Values from experiment

formula	unit cell volume (measured)
Tm6FeSb2 (P-62m, Z = 1, diffraction)	227.9 Å³, or 25.32 Å³ per atom
BaSnF4 (tetragonal, P4/nmm, 12 atoms per cell, powder, precipitated and leached in water, crystallites about 7 by 21 nm, X-ray diffraction)	216.9 Å³, or 18.07 Å³ per atom
C12H8Br2O (Ccc2, Z = 4, 293 K, diffraction)	1173 Å³, or 12.74 Å³ per atom
Na4UCr3O14 (P-1, Z = 2, diffraction)	639.2 Å³, or 14.53 Å³ per atom